{"compound": "tetragonal B1 La1 Pd1 Rh2", "space_group": "P4/mmm", "method": "DFT (r2SCAN)", "mean atomic volume [A^3/atom]": 15.8}
{"compound": "InGaS2", "space_group": "C2/c", "method": "r²SCAN-L", "mean atomic volume [A^3/atom]": 24.6}
{"compound": "orthorhombic Ag1 Mo3", "space_group": "Immm", "method": "MACE-MPA-0 (machine-learned potential)", "mean atomic volume [A^3/atom]": 16.2}
{"compound": "Mg3InN", "space_group": "Pm-3m", "method": "DFT (r2SCAN)", "mean atomic volume [A^3/atom]": 16.6}
{"compound": "dehydroxylated pyrophyllite (Al2Si4O11)", "space_group": "P-1", "system": "+0.75% uniaxial strain along [010]", "method": "HSE06+D3(BJ)", "mean atomic volume [A^3/atom]": 12.8, "expt.": "unstrained Al2Si4O11 (P-1): volume 13.06 Å³/atom (diffraction)"}
{"compound": "monoclinic Hf3 N1 Zr1", "space_group": "Cm", "method": "DFT (r2SCAN)", "mean atomic volume [A^3/atom]": 18.8}
{"compound": "tetragonal K2 Se6 Sn2 Zn1", "space_group": "P4/ncc", "method": "hybrid DFT (HSE06)", "mean atomic volume [A^3/atom]": 31.7, "expt.": "volume 29.55 Å³/atom (293 K, diffraction)"}
{"compound": "C12H12O3S", "space_group": "P-1", "method": "r²SCAN+rVV10", "mean atomic volume [A^3/atom]": 9.6}
{"compound": "CsRuO4(O2)Cl", "space_group": "P1", "method": "DFT (r2SCAN)", "mean atomic volume [A^3/atom]": 20.3}
{"compound": "triclinic Co3 Fe1 Pd1", "space_group": "P1", "system": "P1-type ordering", "method": "MACE-MPA-0 (machine-learned potential)", "mean atomic volume [A^3/atom]": 12.2}
{"compound": "IrCu7", "space_group": "Fm-3m", "method": "DFT (PBEsol)", "mean atomic volume [A^3/atom]": 11.8}
{"compound": "rhombohedral Ga1 O12 P3 Ti2", "space_group": "R-3c", "method": "hybrid DFT (HSE06)", "mean atomic volume [A^3/atom]": 13.1}
{"compound": "monoclinic Al3 C3 Cr4 Hf2", "space_group": "C2/c", "method": "DFT (r2SCAN)", "mean atomic volume [A^3/atom]": 12.5}
{"compound": "cubic Pt1 Si2", "space_group": "Fm-3m", "method": "DFT (PBEsol)", "mean atomic volume [A^3/atom]": 15.9}
{"compound": "tetragonal Ba3 Lu2 O6", "space_group": "I4/mmm", "method": "LAK", "remark": "doubtful: the cell isn't fully relaxed", "mean atomic volume [A^3/atom]": 18.6}
{"compound": "rock-salt ScP", "space_group": "Fm-3m", "method": "r²SCAN+D3(BJ)-ATM", "mean atomic volume [A^3/atom]": 18.6, "expt.": "volume 18.74 Å³/atom (diffraction)"}
{"compound": "rhombohedral ordered Cs0.8K0.2H", "space_group": "R-3m", "method": "DFT (PBEsol)", "mean atomic volume [A^3/atom]": 28.7}
{"compound": "monoclinic C12H9F6N4P", "space_group": "P2_1", "method": "r²SCAN+rVV10", "mean atomic volume [A^3/atom]": 10.6}
{"compound": "tetragonal N2 Ra1 Si1", "space_group": "I-42d", "method": "r²SCAN+D4", "mean atomic volume [A^3/atom]": 15.0}
{"compound": "tetragonal Au1 V8", "space_group": "I4/mmm", "method": "PET-MAD-S 1.6 (machine-learned potential)", "mean atomic volume [A^3/atom]": 13.7}
{"compound": "trigonal C3 Ge1 Si3 Sn1", "space_group": "P3m1", "system": "-2% uniaxial strain parallel to [0001]", "method": "PET-MAD-S 1.6 (machine-learned potential)", "mean atomic volume [A^3/atom]": 13.8}
{"compound": "CoNi5", "space_group": "P-6m2", "method": "DFT (r2SCAN)", "mean atomic volume [A^3/atom]": 10.6}
{"compound": "Ta3Fe", "space_group": "P4/mmm", "method": "SOGGA", "mean atomic volume [A^3/atom]": 15.7}
{"compound": "monoclinic Ni1 Pt7 Si8", "space_group": "Pm", "method": "DFT (r2SCAN)", "mean atomic volume [A^3/atom]": 14.7}
{"compound": "monoclinic O4 Ta1 Ti1", "space_group": "P2_1/c", "method": "SevenNet-0 (machine-learned potential)", "mean atomic volume [A^3/atom]": 11.4}
{"compound": "MgZr2O5", "space_group": "Cmcm", "method": "DFT (r2SCAN)", "mean atomic volume [A^3/atom]": 13.5}
{"compound": "trigonal Al1 Bi1 O6 Sb1", "space_group": "P-31c", "method": "DFT (r2SCAN)", "mean atomic volume [A^3/atom]": 11.9}
{"compound": "rhombohedral Rh2 S3 Sn3", "space_group": "R-3", "method": "DFT (r2SCAN)", "mean atomic volume [A^3/atom]": 20.9}
{"compound": "rhombohedral Mn6 O12 V1", "space_group": "R-3", "method": "r²SCAN+U", "mean atomic volume [A^3/atom]": 9.9}
{"compound": "TiMo5Si2", "space_group": "P-4m2", "method": "DFT (r2SCAN)", "mean atomic volume [A^3/atom]": 14.6}
{"compound": "monoclinic Au7 Sb1", "space_group": "C2/m", "method": "DFT (r2SCAN)", "mean atomic volume [A^3/atom]": 18.5}
{"compound": "cubic Fe1 Mn1", "space_group": "Pm-3m", "method": "DFT (r2SCAN)", "mean atomic volume [A^3/atom]": 12.7}